Calculated properties

scheelite-type yttrium orthovanadate(101), 13.7 Å film / HSE06 hybrid DFT / computed smallest direct gap 4.703 eV [experiment: bulk YVO4 (zircon, I41/amd): band gap = 3.8 eV (single crystal, optical absorption and reflectance)]
Cs$_{2}$CaPbBr$_{6}$ (Fm$\bar{3}$m) / B3LYP / computed smallest direct gap 4.993 eV
AuCuHgSiS$_{4}$ (I$\bar{4}$) / HISS+SOC / computed smallest direct gap 1.707 eV
rubidium tellurite (Rb$_{2}$TeO$_{3}$) (P321), +0.75% biaxial strain in the (0001) plane / r2SCAN meta-GGA / computed smallest direct gap 4.092 eV
Ba$_{3}$SrAg$_{4}$Se$_{6}$ (Cm), -1.5% biaxial strain in the (100) plane, other dimensions held / HSE06 hybrid DFT / computed smallest direct gap 2.026 eV / direction-averaged in-plane stress σ$_{ip}$ (positive for tension) -1.680 GPa
HgZn$_{3}$Se$_{2}$Te$_{2}$ (P3m1) / TPSSh / computed smallest direct gap 0.435 eV
Mg$_{2}$InSbN$_{4}$ (Pmn2$_{1}$) / GW (G0W0 from PBEsol) / computed smallest direct gap 2.022 eV
Cu2CaSiS3Se (Cm) / HSE06 hybrid DFT / computed smallest direct gap 2.977 eV